According to r2SCAN, CuSeS (P213) has a hull distance of 58 meV atom⁻¹, a cohesive energy (E_coh) of 3.26 eV per atom, a total DOS at the Fermi energy of 0.53 per eV per atom, an unrenormalized Sommerfeld coefficient γ0 of 3.78 mJ/(mol K²) and a density of 5.47 g/cm³.
According to r²SCAN+U, BaNdMn2O5 (P4/mmm) has a hull distance of 0.0 meV atom⁻¹, a total DOS at the Fermi energy of 0.08 per eV per atom, an unrenormalized Sommerfeld coefficient γ0 of 1.80 mJ/(mol K²), a density of 6.41 g/cm³ and a non-4f contribution to the total magnetic moment of 0.00 μB per formula unit.
At the PBEsol+DMFT level, a (10-10)-oriented surface of Sc3Ru2PdIn3 (P-62m) (19.8 Å thin film) shows a γel of 16.056 mJ/(mol K²).
According to PBEsol+DMFT, ScZrNi2 (Fm-3m) has a γel of 9.428 mJ/(mol K²).
According to r2SCAN, Hf2Pt3Ag (P4mm) has a hull distance of 44 meV atom⁻¹, a cohesive energy (E_coh) of 6.39 eV per atom, a total DOS at the Fermi energy of 0.28 per eV per atom, an unrenormalized Sommerfeld coefficient γ0 of 3.96 mJ/(mol K²), a density of 16.67 g/cm³ and a DFT+SOC formation energy of -0.930 eV per atom.
At the r2SCAN level, Nb7Co6 (R-3m) shows a phonon entropy at 50 K of 25 J/(mol K), a phonon entropy at 100 K of 114 J/(mol K), a phonon entropy at 200 K of 281 J/(mol K), a phonon entropy at 298 K of 398 J/(mol K), a phonon entropy at 600 K of 616 J/(mol K) and a phonon entropy at 1000 K of 780 J/(mol K).
According to r2SCAN, TaW2 (Cmcm) has a hull distance of 6 meV atom⁻¹, a cohesive energy (E_coh) of 8.08 eV per atom, a total DOS at the Fermi energy of 0.39 per eV per atom, an unrenormalized Sommerfeld coefficient γ0 of 2.76 mJ/(mol K²), a density of 18.42 g/cm³ and a DFT+SOC formation energy of -0.109 eV per atom.
At the PBEsol+DMFT level, Ti2Co (I4/mcm) (constrained to the Zr2Co lattice) shows a γel of 14.415 mJ/(mol K²). As measured, Ti2Co (Fd-3m) has a Sommerfeld coefficient of 5.85 mJ/(mol K²) (by heat capacity, on a single crystal).
At the r2SCAN level, Ni6Ge2B (P-62m) shows a hull distance of 0.0 meV atom⁻¹, a cohesive energy (E_coh) of 4.93 eV per atom, a total DOS at the Fermi energy of 0.48 per eV per atom, an unrenormalized Sommerfeld coefficient γ0 of 10.17 mJ/(mol K²) and a density of 8.82 g/cm³.
According to PBEsol, Na3As-type trisodium antimonide (Na3Sb) has a frequency of the lowest Γ-point optical mode (negative values denote imaginary frequencies) of 46.07 cm-1, an αV/3 (300 K) of 25.45 ×10⁻⁶ K⁻¹, a CTE perpendicular to c at 300 K of 30.16 ×10⁻⁶ K⁻¹, a c-axis coefficient of thermal expansion (CTE) at 300 K of 16.05 ×10⁻⁶ K⁻¹, a thermodynamic Grüneisen parameter γth at 300 K of 1.142 and an isobaric heat capacity Cp at T = 300 K of 99.20 J/(mol K).
At the r²SCAN+rVV10 level, Y4SnSe2 (Cmcm) shows a hull distance of 35 meV atom⁻¹, a cohesive energy (E_coh) of 5.22 eV per atom, a total DOS at the Fermi energy of 0.63 per eV per atom, an unrenormalized Sommerfeld coefficient γ0 of 10.36 mJ/(mol K²), a density of 5.63 g/cm³ and a DFT+SOC formation energy of -1.472 eV per atom.
According to r2SCAN, copper sesquioxide (Cu2O3) (Fdd2) has a phonon entropy at 50 K of 4.0 J/(mol K), a phonon entropy at 100 K of 18.5 J/(mol K), a phonon entropy at 200 K of 53.0 J/(mol K), a phonon entropy at 298 K of 85.0 J/(mol K), a phonon entropy at 600 K of 158.5 J/(mol K) and a phonon entropy at 1000 K of 218.5 J/(mol K).